First-principles data

## SmPt2Si2 (103) surface (space group P4/nmm)
DFT (r2SCAN) results
electron work function: 4.2 eV

## RbTlIn2S4 (space group P4/mcc)
DFT (r2SCAN) results
heat of formation: -0.9 eV atom⁻¹

## TiVSi4 (space group Amm2)
MACE-MPA-0 (machine-learned potential) results
wavenumber of the lowest-lying optical phonon at the Brillouin zone centre (negative if imaginary): 150.0 1/cm

## BaMg4GeAs2 (space group R-3m)
hybrid DFT (HSE06) results
computed min. direct gap: 1.67 eV

## Li2O (space group Fm-3m), at 5 gigapascals
DFT (PBEsol) results
compression modulus: 103 GPa
measured: Li2O (antifluorite (alpha), Fm-3m): bulk modulus 75 GPa (powder XRD under pressure)

## hcp Y (space group P63/mmc), at 3 gigapascals
DFT (PBEsol) results
electrical resistivity at 300 K: 53 μΩ cm
measured: Y (P63/mmc) at ambient pressure: resistivity 57 μΩ cm (298 K)

## BeZnS2 (space group P-4m2), under uniaxial strain of -0.5% in the [100] direction
PW91 results
CBM effective mass: 0.41 mₑ

## LiCrF3 (space group Cmmm)
DFT (r2SCAN) results
net magnetization: 0.0 μ_B/atom